Calculated properties

* monoclinic Ga$_{2}$O$_{3}$: r2SCAN linear pressure coefficient of E$_{g}$ 44.8 meV/GPa, theoretical change in band gap per unit volumetric strain -8.12 eV, theoretical V(∂E$_{g}$^dir/∂V) -8.30 eV, bulk modulus (K) 181 GPa; vs measured: bulk modulus = 182.6 GPa (single crystal, resonant ultrasound spectroscopy)
* SrGeSeO$_{6}$ (P312): r2SCAN linear pressure coefficient of E$_{g}$ 48.4 meV/GPa, theoretical change in band gap per unit volumetric strain -5.47 eV, theoretical V(∂E$_{g}$^dir/∂V) -5.77 eV, bulk modulus (K) 113 GPa
* GaSb$_{4}$F$_{13}$ (I$\bar{4}$): r2SCAN linear pressure coefficient of E$_{g}$ -182 meV/GPa, theoretical change in band gap per unit volumetric strain 4.07 eV, theoretical V(∂E$_{g}$^dir/∂V) 3.43 eV, bulk modulus (K) 22.4 GPa
* Mn(NO$_{3}$)$_{2}$ (Pa$\bar{3}$): r2SCAN+U linear pressure coefficient of E$_{g}$ -41.7 meV/GPa, theoretical change in band gap per unit volumetric strain 1.40 eV, theoretical V(∂E$_{g}$^dir/∂V) 1.18 eV, d ln M/d ln V 0.02, bulk modulus (K) 33.7 GPa
* SrCuScS3 (P21/m): r2SCAN linear pressure coefficient of E$_{g}$ -15.0 meV/GPa, theoretical change in band gap per unit volumetric strain 0.96 eV, theoretical V(∂E$_{g}$^dir/∂V) 0.35 eV, bulk modulus (K) 64.1 GPa
* CuC2NH2Br (P-1): r2SCAN+rVV10 linear pressure coefficient of E$_{g}$ 5.4 meV/GPa, theoretical change in band gap per unit volumetric strain -0.10 eV, theoretical V(∂E$_{g}$^dir/∂V) -1.06 eV, bulk modulus (K) 18.1 GPa
* C$_{6}$H$_{12}$MgO$_{14}$P$_{2}$ (P$\bar{1}$): r2SCAN+rVV10 linear pressure coefficient of E$_{g}$ -118 meV/GPa, theoretical change in band gap per unit volumetric strain 2.87 eV, theoretical V(∂E$_{g}$^dir/∂V) 2.79 eV, bulk modulus (K) 24.4 GPa
* Ca$_{4}$DyO(BO$_{3}$)$_{3}$ (Cm): r2SCAN (remark: 4f levels left out) linear pressure coefficient of E$_{g}$ 52.9 meV/GPa, theoretical change in band gap per unit volumetric strain -5.84 eV, theoretical V(∂E$_{g}$^dir/∂V) -5.84 eV, bulk modulus (K) 110 GPa
* C$_{3}$H$_{10}$Cd$_{2}$N$_{2}$Se$_{2}$ (Cmc2$_{1}$): r2SCAN+rVV10 linear pressure coefficient of E$_{g}$ 69.9 meV/GPa, theoretical change in band gap per unit volumetric strain -1.63 eV, theoretical V(∂E$_{g}$^dir/∂V) -1.63 eV, bulk modulus (K) 23.3 GPa
* Y$_{3}$ScS$_{6}$ (R$\bar{3}$): r2SCAN linear pressure coefficient of E$_{g}$ -10.7 meV/GPa, theoretical change in band gap per unit volumetric strain 0.77 eV, theoretical V(∂E$_{g}$^dir/∂V) 0.47 eV, bulk modulus (K) 72.4 GPa
* CaGeIrO5 (C2/c): r2SCAN linear pressure coefficient of E$_{g}$ -4.2 meV/GPa, theoretical change in band gap per unit volumetric strain 0.48 eV, theoretical V(∂E$_{g}$^dir/∂V) 1.06 eV, d ln M/d ln V 2.40, bulk modulus (K) 115 GPa
* C$_{10}$H$_{13}$BiCl$_{2}$O$_{2}$ (P$\bar{1}$): r2SCAN+rVV10 linear pressure coefficient of E$_{g}$ -5.3 meV/GPa, theoretical change in band gap per unit volumetric strain 0.06 eV, theoretical V(∂E$_{g}$^dir/∂V) 0.10 eV, bulk modulus (K) 12.2 GPa
* BaZn(CN$_{2}$)$_{2}$ (Pbca): r2SCAN linear pressure coefficient of E$_{g}$ 56.4 meV/GPa, theoretical change in band gap per unit volumetric strain -2.55 eV, theoretical V(∂E$_{g}$^dir/∂V) -2.70 eV, bulk modulus (K) 45.2 GPa
* K$_{2}$CdPb (Cmcm): r2SCAN linear pressure coefficient of E$_{g}$ -51.2 meV/GPa, theoretical change in band gap per unit volumetric strain 0.72 eV, theoretical V(∂E$_{g}$^dir/∂V) 0.20 eV, bulk modulus (K) 14.0 GPa
* BiCrSe$_{3}$ (P2$_{1}$/m): r2SCAN+rVV10 linear pressure coefficient of E$_{g}$ -56.6 meV/GPa, theoretical change in band gap per unit volumetric strain 1.81 eV, theoretical V(∂E$_{g}$^dir/∂V) 2.06 eV, d ln M/d ln V 0.25, bulk modulus (K) 32.1 GPa
* Mn2(AsO4)(OH) (Pnnm): r2SCAN+U linear pressure coefficient of E$_{g}$ -35.4 meV/GPa, theoretical change in band gap per unit volumetric strain 2.50 eV, theoretical V(∂E$_{g}$^dir/∂V) 2.64 eV, d ln M/d ln V 0.06, bulk modulus (K) 70.6 GPa
* C$_{12}$H$_{10}$Cl$_{2}$N$_{4}$Zn (C2/c): r2SCAN+rVV10 linear pressure coefficient of E$_{g}$ -83.0 meV/GPa, theoretical change in band gap per unit volumetric strain 1.41 eV, theoretical V(∂E$_{g}$^dir/∂V) 1.45 eV, bulk modulus (K) 17.0 GPa
* Rb$_{2}$CuCl$_{4}$·2H$_{2}$O (P4$_{2}$/mnm): r2SCAN linear pressure coefficient of E$_{g}$ -18.9 meV/GPa, theoretical change in band gap per unit volumetric strain 0.37 eV, theoretical V(∂E$_{g}$^dir/∂V) 1.83 eV, d ln M/d ln V 0.03, bulk modulus (K) 19.5 GPa
* AlCrS$_{3}$ (Cmc2$_{1}$): r2SCAN+rVV10 linear pressure coefficient of E$_{g}$ -47.4 meV/GPa, theoretical change in band gap per unit volumetric strain 1.79 eV, theoretical V(∂E$_{g}$^dir/∂V) -0.14 eV, d ln M/d ln V 0.16, bulk modulus (K) 37.7 GPa
* GaGe$_{4}$V$_{20}$S$_{40}$ (I$\bar{4}$): r2SCAN linear pressure coefficient of E$_{g}$ 7.8 meV/GPa, theoretical change in band gap per unit volumetric strain -0.52 eV, d ln M/d ln V 1.21, bulk modulus (K) 66.4 GPa
* orthorhombic Ca2MnAlS5 (Cmc2_1, no. 36): r2SCAN linear pressure coefficient of E$_{g}$ -56.5 meV/GPa, theoretical change in band gap per unit volumetric strain 2.85 eV, theoretical V(∂E$_{g}$^dir/∂V) 2.76 eV, d ln M/d ln V 0.24, bulk modulus (K) 50.4 GPa
* CaIr$_{2}$O$_{6}$ (P$\bar{3}$1m): r2SCAN linear pressure coefficient of E$_{g}$ -12.8 meV/GPa, theoretical change in band gap per unit volumetric strain 1.24 eV, theoretical V(∂E$_{g}$^dir/∂V) 0.89 eV, d ln M/d ln V 0.29, bulk modulus (K) 96.9 GPa
* Cs$_{2}$Sn$_{2}$O$_{3}$ (Pnma): r2SCAN+rVV10 linear pressure coefficient of E$_{g}$ 9.8 meV/GPa, theoretical change in band gap per unit volumetric strain -0.14 eV, theoretical V(∂E$_{g}$^dir/∂V) -0.28 eV, bulk modulus (K) 13.8 GPa
* SrAu2O2 (I41/amd): r2SCAN linear pressure coefficient of E$_{g}$ -98.1 meV/GPa, theoretical change in band gap per unit volumetric strain 6.19 eV, theoretical V(∂E$_{g}$^dir/∂V) 6.19 eV, bulk modulus (K) 63.0 GPa